Simulation summary

At the r2SCAN+U level, Pb3FeF9·H2O [No. 2] shows a bulk modulus of 52 GPa. According to PET-OMat-S (machine-learned potential), Ta2MnOs [No. 123] has a bulk modulus of 253 GPa. At the EAM (force field) level, AgAu5Cu [No. 44] shows a bulk modulus of 153 GPa. According to r²SCAN, Heusler Co2MnSi [No. 225] has a bulk modulus of 238 GPa. At the r²SCAN level, Sr5Al5Sb [No. 187] shows a bulk modulus of 38 GPa. At the MACE-MPA-0 (machine-learned potential) level, MoWPt4Pd4 [No. 11] (2/2 superlattice) shows a bulk modulus of 252 GPa. According to r²SCAN, Mg3Rh4Ga [No. 123] has a bulk modulus of 144 GPa. According to HSE06, Au5Cu3 [I4mm] has a bulk modulus of 140 GPa. At the r²SCAN level, Mg3Pd4Au [No. 47] shows a bulk modulus of 122 GPa. At the PET-OMAD-S (machine-learned potential) level, Na4Si3Ge [No. 25] shows a bulk modulus of 29 GPa. At the r²SCAN level, MnB4 [P21/c] shows a bulk modulus of 278 GPa. In the lab, MnB4 (P21/c) shows a bulk modulus of 254 GPa (monoclinic, Peierls-distorted, synchrotron powder X-ray diffraction in diamond anvil cell). At the LDA level, Co2FePd [No. 129] shows a bulk modulus of 238 GPa. At the r²SCAN level, GeSi [No. 12] shows a bulk modulus of 80 GPa. According to r²SCAN, Y2MgPdO6 [P21/c] has a bulk modulus of 176 GPa. According to r²SCAN, CaMg9Au3 [No. 12] has a bulk modulus of 57 GPa. According to r²SCAN, Mo3NiB3 [No. 63] has a bulk modulus of 319 GPa.